First-principles data

* K2CuNbSe4 in Fddd: r²SCAN+rVV10 energy above the convex hull 0.0 meV atom⁻¹, cohesive energy 4.03 eV/atom, ρ 4.02 g cm⁻³
* CaY4Pt5 in P4/mmm: DFT (r2SCAN) ΔE_f -1.2 eV/atom
* NaGe3P3 in Pmc2_1: hybrid DFT (HSE06) calculated band-gap energy 1.8 eV [expt.: optical gap 2.06 eV (at an unstated temperature, by diffuse reflectance)]
* SnSe in P2_1/m, freestanding sheet, 1 layer: r²SCAN+rVV10 (remark: doubtful: the cells may differ in a second way, such as a distortion that only some of them made, so their differences needn't come from the stated change) cleavage energy E_cl 0.5 J/m²